Task: estimate the rev-vdW-DF2 result for galaxite (MnAl$_2$O$_4$).
Answer: isotropic shear modulus 76.1 GPa, isotropic Young's modulus 201 GPa, isotropic Poisson's ratio 0.320, elastic constant C11 262 GPa, elastic constant C12 148 GPa and elastic constant C13 148 GPa
Experiment gives it a shear modulus of 88.7 GPa (single crystal, Brillouin scattering), a C11 of 271.3 GPa (single crystal, Brillouin scattering) and a C12 of 164.8 GPa (single crystal, Brillouin scattering).

Task: estimate the BEEF-vdW result for pyrochlore Y$_2$Ti$_2$O$_7$ (space group Fd$\bar{3}$m).
Answer: isotropic shear modulus 98.7 GPa, isotropic Young's modulus 250 GPa, isotropic Poisson's ratio 0.269, elastic constant C11 327 GPa, elastic constant C12 107 GPa and elastic constant C13 107 GPa
When it is measured, the C11 is 329.5 GPa (single crystal, resonant ultrasound spectroscopy).

Q: What does vdW-DF3-opt2 give for NaI (sodium iodide) (space group Fm$\bar{3}$m)?
A: The isotropic shear modulus is 10.1 GPa, the isotropic Young's modulus is 25.5 GPa, the isotropic Poisson's ratio is 0.260, the elastic constant C11 is 38.3 GPa, the elastic constant C12 is 7.4 GPa and the elastic constant C13 is 7.4 GPa.
In experiments on it, the shear modulus is 8.56 GPa (rock salt, single crystal, 298 K, Hill average of single-crystal constants, ultrasonic pulse), the Young's modulus is 22 GPa, the Poisson's ratio is 0.272 (NaCl structure, polycrystal, 298 K, Voigt-Reuss-Hill average of single-crystal constants, from single-crystal elastic constants), the C11 is 30.35 GPa (single crystal) and the C12 is 9 GPa (cubic, single crystal, 298 K).

Task: estimate the r2SCAN0 result for TbVO4 (space group I41/amd).
Answer: isotropic shear modulus 56.0 GPa, isotropic Young's modulus 149 GPa, isotropic Poisson's ratio 0.333, elastic constant C11 272 GPa, elastic constant C12 49.6 GPa and elastic constant C13 93.0 GPa
In experiments on it, the C11 is 240 GPa and the C12 is 55 GPa.

Task: estimate the BLYP result for intermetallic GdAl$_2$ (space group Fd$\bar{3}$m).
Answer: isotropic shear modulus 47.4 GPa, isotropic Young's modulus 115 GPa, isotropic Poisson's ratio 0.210, elastic constant C11 137 GPa, elastic constant C12 30.5 GPa and elastic constant C13 30.5 GPa
In the lab, it shows a C11 of 169.3 GPa (4 K, measured elastic constants) and a C12 of 34.92 GPa (4 K, measured elastic constants).

Task: estimate the revPBE result for LaPdBi (space group F-43m).
Answer: isotropic shear modulus 30.3 GPa, isotropic Young's modulus 78.7 GPa, isotropic Poisson's ratio 0.299, elastic constant C11 114 GPa, elastic constant C12 41.0 GPa and elastic constant C13 41.0 GPa
In experiments on it, the Young's modulus is 83 GPa (half-Heusler, polycrystal, PEM).

Task: estimate the r2SCAN+rVV10 result for intermetallic AuGa$_2$ (space group Fm$\bar{3}$m).
Answer: isotropic shear modulus 19.1 GPa, isotropic Young's modulus 53.8 GPa, isotropic Poisson's ratio 0.406, elastic constant C11 114 GPa, elastic constant C12 87.2 GPa and elastic constant C13 87.2 GPa

Task: estimate the r2SCAN+D4 result for rhombohedral Bi (space group R$\bar{3}$m).
Answer: isotropic shear modulus 15.9 GPa, isotropic Young's modulus 40.9 GPa, isotropic Poisson's ratio 0.289, elastic constant C11 77.4 GPa, elastic constant C12 24.8 GPa and elastic constant C13 22.1 GPa
Experiment gives it a shear modulus of 12 GPa (cast), a Young's modulus of 31.7 GPa (in tension), a Poisson's ratio of 0.33 (293 K, isotropic solid), a C11 of 62.3 GPa (trigonal, single crystal, 298 K), a C12 of 24.4 GPa (single crystal, ultrasonic pulse echo) and a C13 of 24.7 GPa (trigonal, single crystal, 298 K, adiabatic).

Q: What does LAK give for NbFeSb half-Heusler?
A: The isotropic shear modulus is 88.2 GPa, the isotropic Young's modulus is 225 GPa, the isotropic Poisson's ratio is 0.274, the elastic constant C11 is 328 GPa, the elastic constant C12 is 84.5 GPa and the elastic constant C13 is 84.5 GPa.

Task: estimate the optB88-vdW result for orthorhombic BeSiN$_2$.
Answer: isotropic shear modulus 178 GPa, isotropic Young's modulus 422 GPa, isotropic Poisson's ratio 0.185, elastic constant C11 498 GPa, elastic constant C12 118 GPa and elastic constant C13 73.4 GPa

Task: estimate the rev-vdW-DF2 result for YB$_6$ (yttrium boride) (space group Pm$\bar{3}$m).
Answer: isotropic shear modulus 77.4 GPa, isotropic Young's modulus 202 GPa, isotropic Poisson's ratio 0.304 and elastic constant C11 460 GPa
Experiment gives it a Young's modulus of 383 GPa.

Q: What does RPBE give for Co$_3$O$_4$ (cobalt oxide) (space group Fd$\bar{3}$m)?
A: The isotropic shear modulus is 81.1 GPa, the isotropic Young's modulus is 213 GPa, the isotropic Poisson's ratio is 0.311, the elastic constant C11 is 276 GPa, the elastic constant C12 is 142 GPa and the elastic constant C13 is 142 GPa.
When Co3O4 (Fd-3m) is measured, the shear modulus is 83.7 GPa (polycrystal, 295 K, resonant ultrasound spectroscopy), the Young's modulus is 219 GPa (polycrystal, 295 K, resonant ultrasound spectroscopy) and the Poisson's ratio is 0.308 (polycrystal, 295 K, resonant ultrasound spectroscopy).